When Ge5Sb2Te5 in Cm is calculated with r²SCAN+D4, the calculated band gap is 0.21 eV. We ran r²SCAN+rVV10, averaged at 300 K on niobium oxydibromide in C2 and found that its mean hole mass is 7.50 mₑ. We ran HSE06 on Mg6SbPN2 in I-42m and found that its calculated band gap is 1.96 eV. When alpha-strontium carbodiimide is calculated with r²SCAN+rVV10, the net moment is 0.00 μB/atom. When Al4P3As in R3m is calculated with PET-MAD-S 1.6 (machine-learned potential) (remark: without LO-TO splitting), the top optical phonon is 466 cm-1. When KInOF2 in P4/mmm is calculated with HSE06, the calculated band gap is 3.49 eV. We ran HSE06 on barium diazide in C2/m and found that its energy of formation is -0.02 eV/atom. Experiment gives Ba(N3)2 (P21/m) a formation enthalpy of -22 kJ/mol. We ran DD-RSH-CAM with spin-orbit coupling on LiCd2Br2Cl3 in P3m1 and found that its calculated band gap is 5.85 eV. We ran an optimally tuned hybrid with spin-orbit coupling on chalcopyrite AgAlS2 in I-42d and found that its calculated band gap is 3.83 eV. When it is measured, the band gap is 3.13 eV (single crystal, room-temperature gap). We ran r²SCAN, averaged at 300 K on Ag2YBiS4 in R-3m and found that its mean hole mass is 0.676 mₑ. When N2S5O7 in P1 (no spin) is calculated with r²SCAN+D4, the density is 2.11 g/cm³. We ran GW (G0W0@PBE) on Na2SiO3 in Cmc21 and found that its calculated band gap is 6.88 eV. When LiAu2Sn in P63/mmc is calculated with r²SCAN, the density is 11.36 g/cm³, the energy above competing phases is 6 meV/atom, the cohesive energy is 3.27 eV/atom and the states at Fermi level is 0.22 per eV per atom. When Sc2Pt4InAl in P4/mmm is calculated with GGA-PBE, the net moment is 0.00 μB/atom. We ran PET-OMAD-S (machine-learned potential) on Ca4TeS3 in Pm-3m and found that its transverse speed of sound in a polycrystal is 3.279 km/s and its elastic Debye temperature is 371.2 K. When bulk Janus 3R-MoSSe (+2% biaxial strain in the (0001) plane, other dimensions held) is calculated with HSE06@PBE, the calculated smallest direct gap is 1.898 eV.